{"compound": "KPt2Se3", "space_group": "R-3m, #166", "system": "temperature: 300", "method": "Boltzmann equation in PET-MAD, on a structure that the potential relaxed and DFT didn't", "direction-averaged lattice thermal conductivity at 300 K from the phonon BTE with a machine-learning interatomic potential [W m⁻¹ K⁻¹]": 2.26, "lattice thermal conductivity along the most conductive direction at 300 K from the Boltzmann transport equation with a machine-learned potential [W m⁻¹ K⁻¹]": 3.16, "lattice thermal conductivity along the least conductive direction at 300 K (BTE, machine-learned potential) [W m⁻¹ K⁻¹]": 0.47, "lattice thermal conductivity anisotropy ratio κ_max/κ_min at 300 K (BTE, machine-learned potential)": 6.73, "mean phonon thermal conductivity κ_ph at 300 K for isotopically pure material (Boltzmann transport, machine-learned force field) [W m⁻¹ K⁻¹]": 2.30, "mean frequency-normalised phonon linewidth at 300 K from MLIP-based Boltzmann transport [%]": 1.6}
{"compound": "chalcopyrite AgInSe2", "space_group": "I-42d, #122", "method": "PBEsol", "frequency of the lowest Γ-point optical mode (negative values denote imaginary frequencies) [1/cm]": 25.43}
{"compound": "alpha-TiNI", "space_group": "Pmmn", "system": "sheet, 2 layers", "method": "PBE+D3(BJ)", "energy of cleavage [J/m²]": 0.33}
{"compound": "rock-salt CaO", "space_group": "Fm-3m", "experiment": "volume 13.92 Å³/atom (298 K, diffraction)", "method": "r2SCAN", "mean atomic volume [Å^3/atom]": 13.9}
{"compound": "ZnSiN2", "space_group": "P3m1", "system": "+2% biaxial strain in the (10-10) plane", "method": "LDA", "average electron effective mass [m0]": 0.23}
{"compound": "CsMn4As3", "space_group": "P4/mmm", "method": "r²SCAN+rVV10", "volumetric mass density [g/cc]": 5.18, "formation energy ΔE_cp relative to the most competing phases [meV per atom]": -56, "cohesive energy E_c [eV atom⁻¹]": 3.56}
{"compound": "Li2AgIn", "space_group": "F-43m, #216", "method": "r²SCAN with the coupling to phonons", "r2SCAN Sommerfeld coefficient [mJ/(mol K²)]": 4.11}
{"compound": "HgHfF6", "space_group": "I4/m, #87", "method": "r2SCAN", "ε_∞": 2.20, "lowest zone-center optical phonon frequency [1/cm]": -27, "maximum zone-center phonon frequency with LO-TO splitting [1/cm]": 642}
{"compound": "BaAl2Se4", "space_group": "Cccm, #66", "method": "HSE06", "ΔH_f [eV atom⁻¹]": -1.50}
{"compound": "ZnTe, doped with 10^16.75 cm⁻³ P, grown at 700 °C with anion share 0.4", "method": "r²SCAN", "remark": "an upper limit", "log₁₀(compensating charge density/cm⁻³)": 12}
{"compound": "Li5Ni2Fe2O10", "space_group": "C2, #5", "method": "r²SCAN+U", "remark": "the magnetic order is undecided", "magnetization M [μ_B/atom]": 0.47}
{"compound": "Na2ThP2", "space_group": "P-3m1, #164", "method": "r²SCAN+rVV10", "magnetization M [μ_B/atom]": 0.00}